First-principles data

[r²SCAN] Mg2Rh2As [P4/mbm]: energy above the hull (EAH) = 109 meV/atom, atomisation energy per atom = 3.97 eV/atom, density of states at the Fermi level = 0.45 per eV per atom, unrenormalized Sommerfeld coefficient γ0 = 5.25 mJ/(mol K²), calculated density = 6.60 g/cm^3
[PBEsol+DMFT] W3Ta2MoAl2 [Pm]: γ = 8.760 mJ/(mol K²)
[r²SCAN] monoclinic lanthanum phosphate (LaPO4): CV at 50 K = 17.4 J/(mol K), CV at 100 K = 46.8 J/(mol K), CV at 200 K = 81.0 J/(mol K), CV at 298 K = 101.4 J/(mol K), CV at 600 K = 130.8 J/(mol K), CV at 1000 K = 142.2 J/(mol K) [expt.: heat capacity = 101.55 J/(mol K) (298 K)]
[r²SCAN+U] BiCu2O4 [Fddd]: energy above the hull (EAH) = 113 meV/atom, density of states at the Fermi level = 0.27 per eV per atom, unrenormalized Sommerfeld coefficient γ0 = 4.48 mJ/(mol K²), calculated density = 7.95 g/cm^3, formation energy with SOC = -0.796 eV/atom
[r²SCAN] Ca3Rh2Zn3 [Cmcm]: energy above the hull (EAH) = 14 meV/atom, atomisation energy per atom = 3.14 eV/atom, density of states at the Fermi level = 0.45 per eV per atom, unrenormalized Sommerfeld coefficient γ0 = 8.48 mJ/(mol K²), calculated density = 5.15 g/cm^3
[r²SCAN, quasi-harmonic to first order, at constant pressure, with the electrons' part, if any] ScNbC2 [R-3m]: heat capacity at constant pressure at 300 K (r2SCAN) = 74.0 J/(mol K)
[r²SCAN] Ag2Zn4Ga [C2/m]: energy above the hull (EAH) = 70 meV/atom, atomisation energy per atom = 2.04 eV/atom, density of states at the Fermi level = 0.23 per eV per atom, unrenormalized Sommerfeld coefficient γ0 = 3.71 mJ/(mol K²), calculated density = 8.10 g/cm^3
[r²SCAN] Au3AsS3 [R3c]: vibrational entropy at 50 K = 63.7 J/(mol K), vibrational entropy at 100 K = 125.3 J/(mol K), vibrational entropy at 200 K = 214.2 J/(mol K), vibrational entropy at 298 K = 275.1 J/(mol K), vibrational entropy at 600 K = 392.0 J/(mol K), vibrational entropy at 1000 K = 479.5 J/(mol K)
[PBEsol+DMFT] MgLa3Ru [Pm-3m], in the MgLa3Fe lattice: γ = 9.755 mJ/(mol K²)
[r²SCAN+rVV10] BaMg2BiSb [P3m1]: CV at 50 K = 53.5 J/(mol K), CV at 100 K = 90.5 J/(mol K), CV at 200 K = 113.5 J/(mol K), CV at 298 K = 119.5 J/(mol K), CV at 600 K = 123.5 J/(mol K), CV at 1000 K = 124.0 J/(mol K)
[PBEsol+DMFT] Co2Pd3Ni [P1]: γ = 184.68 mJ/(mol K²)
[r²SCAN] β-Mn3Al9Si: vibrational entropy at 50 K = 8 J/(mol K), vibrational entropy at 100 K = 55 J/(mol K), vibrational entropy at 200 K = 183 J/(mol K), vibrational entropy at 298 K = 290 J/(mol K), vibrational entropy at 600 K = 500 J/(mol K), vibrational entropy at 1000 K = 662 J/(mol K)
[r²SCAN] AuSn with Co substituted for 3 of the 10 Au atoms: excess volume relative to the pure elements = -3.47 %, energy of formation ΔEf = -0.124 eV/atom, energy above competing phases = 0.029 eV/atom
[r²SCAN] ramsdellite-type titanium dioxide (TiO2): vibrational entropy at 50 K = 2.1 J/(mol K), vibrational entropy at 100 K = 9.3 J/(mol K), vibrational entropy at 200 K = 29.7 J/(mol K), vibrational entropy at 298 K = 49.2 J/(mol K), vibrational entropy at 600 K = 93.0 J/(mol K), vibrational entropy at 1000 K = 129.0 J/(mol K) [expt.: TiO2 (rutile, P42/mnm): standard entropy = 50.4 J/(mol K) (298 K, quoted experimental value)]
[r²SCAN] RbMgBO3 [P213]: CV at 50 K = 22.2 J/(mol K), CV at 100 K = 52.2 J/(mol K), CV at 200 K = 85.8 J/(mol K), CV at 298 K = 104.4 J/(mol K), CV at 600 K = 130.2 J/(mol K), CV at 1000 K = 141.6 J/(mol K)
[PBEsol+DMFT] Co2Ni3Ag [P4/mmm], +1.5% biaxial strain in the (001) plane: γ = 171.30 mJ/(mol K²)
[GGA-PBEsol] chalcopyrite copper indium diselenide (CuInSe2) [I-42d]: linear CTE α_avg (300 K) = 6.628 10⁻⁶/K, mode-averaged Grüneisen parameter at T = 300 K = 0.757, heat capacity at 300 K under constant pressure = 95.96 J/(mol K), S(298.15 K) = 158.72 J/(mol K) [expt.: linear thermal expansion coefficient = 6.6 10⁻⁶/K, standard entropy = 158.2 J/(mol K) (298.15 K, adiabatic calorimetry)]
[PBEsol+DMFT] TiNiRu5 [P4/mmm]: γ = 26.047 mJ/(mol K²)
[PET-OMAD-S (machine-learned potential)] AgInTe2 [I-42d]: lowest zone-centre optic mode frequency (negative when imaginary) = 32.07 1/cm, linear CTE α_avg (300 K) = 11.73 10⁻⁶/K, mode-averaged Grüneisen parameter at T = 300 K = 1.149, heat capacity at 300 K under constant pressure = 98.44 J/(mol K), S(298.15 K) = 188.36 J/(mol K) [expt.: linear thermal expansion coefficient = 5.5 10⁻⁶/K]
[r²SCAN+rVV10] Cs2UNpS4 [P2/m]: energy above the hull (EAH) = 0.0 meV/atom, atomisation energy per atom = 4.95 eV/atom, density of states at the Fermi level = 0.17 per eV per atom, unrenormalized Sommerfeld coefficient γ0 = 3.12 mJ/(mol K²), calculated density = 6.00 g/cm^3, formation energy with SOC = -1.814 eV/atom
[r²SCAN+rVV10] Nb2PdSe4S2 [C2/m]: energy above the hull (EAH) = 7 meV/atom, atomisation energy per atom = 4.75 eV/atom, density of states at the Fermi level = 0.18 per eV per atom, unrenormalized Sommerfeld coefficient γ0 = 3.69 mJ/(mol K²), calculated density = 5.78 g/cm^3
[r²SCAN] CrSbTe [P213]: vibrational entropy at 50 K = 12.9 J/(mol K), vibrational entropy at 100 K = 39.9 J/(mol K), vibrational entropy at 200 K = 82.2 J/(mol K), vibrational entropy at 298 K = 110.1 J/(mol K), vibrational entropy at 600 K = 161.1 J/(mol K), vibrational entropy at 1000 K = 198.9 J/(mol K)
[r²SCAN+rVV10] CsYZnSe3 [Cmcm]: vibrational entropy at 50 K = 40.2 J/(mol K), vibrational entropy at 100 K = 102.6 J/(mol K), vibrational entropy at 200 K = 190.8 J/(mol K), vibrational entropy at 298 K = 247.2 J/(mol K), vibrational entropy at 600 K = 349.8 J/(mol K), vibrational entropy at 1000 K = 426.0 J/(mol K)
[r²SCAN] UFeSi [Pnma]: energy above the hull (EAH) = 0.0 meV/atom, atomisation energy per atom = 5.29 eV/atom, density of states at the Fermi level = 0.74 per eV per atom, unrenormalized Sommerfeld coefficient γ0 = 5.25 mJ/(mol K²), calculated density = 10.77 g/cm^3, formation energy with SOC = -0.385 eV/atom
[r²SCAN] Sc2ZrTiP4 [P2/m]: energy above the hull (EAH) = 48 meV/atom, atomisation energy per atom = 5.52 eV/atom, density of states at the Fermi level = 0.47 per eV per atom, unrenormalized Sommerfeld coefficient γ0 = 8.96 mJ/(mol K²), calculated density = 4.11 g/cm^3
[PBEsol+DMFT] NbWS2Se2 [C2/m]: γ = 7.104 mJ/(mol K²)
[PBEsol+DMFT] Mg2NiGaO6 [R3], under biaxial strain of -1% in the (0001) plane: γ = 10.77 mJ/(mol K²)
[r²SCAN] Ag2CuSb [P4/mmm]: energy above the hull (EAH) = 131 meV/atom, atomisation energy per atom = 2.91 eV/atom, density of states at the Fermi level = 0.27 per eV per atom, unrenormalized Sommerfeld coefficient γ0 = 2.56 mJ/(mol K²), calculated density = 9.37 g/cm^3, formation energy with SOC = 0.133 eV/atom
[PBEsol+DMFT] LaYNi2Ge4 [Amm2]: γ = 9.128 mJ/(mol K²)
[r²SCAN] Sr2Pt4AgIn3 [P-4m2]: energy above the hull (EAH) = 57 meV/atom, atomisation energy per atom = 4.33 eV/atom, density of states at the Fermi level = 0.39 per eV per atom, unrenormalized Sommerfeld coefficient γ0 = 9.2 mJ/(mol K²), calculated density = 10.44 g/cm^3, formation energy with SOC = -0.662 eV/atom
[r²SCAN] Tb2FeC4 [Ibam]: energy above the hull (EAH) = 2 meV/atom, density of states at the Fermi level = 0.04 per eV per atom, unrenormalized Sommerfeld coefficient γ0 = 0.63 mJ/(mol K²), calculated density = 7.70 g/cm^3, M_tot (excl. 4f) = 0.00 μB per formula unit
[r²SCAN] CuGaGe [F-43m]: energy above the hull (EAH) = 104 meV/atom, atomisation energy per atom = 3.51 eV/atom, density of states at the Fermi level = 0.29 per eV per atom, unrenormalized Sommerfeld coefficient γ0 = 2.07 mJ/(mol K²), calculated density = 7.00 g/cm^3